DFT results

compound  space group  system  theory  result  lab value
Ag2ZnSiS4  Pc  (010) facet, terminated by S over AgZnS, from the bulk band edges  HSE  CBM depth below vacuum 3.72 eV  -
LiPbAuSe2  P2/c  -  r2SCAN+rVV10  avg. Bader charge (Li) 0.90 e; avg. Bader charge (Pb) 0.97 e; avg. Bader charge (Au) -0.25 e; avg. Bader charge (Se) -0.81 e  -
CoPt3  Cmmm  -  r²SCAN  atomic volume 14.6 Å³/atom  CoPt3 (Pm-3m): volume 14.06 Å³/atom (diffraction)
BaTa2V2O11  R-3m  -  r2SCAN + spin-orbit coupling  VB spin splitting 0.00 meV; valence-band spin-splitting constant 0.00 eV Å; spin splitting of the conduction band 0.00 meV; spin-splitting parameter α of the conduction band 0.00 eV Å  -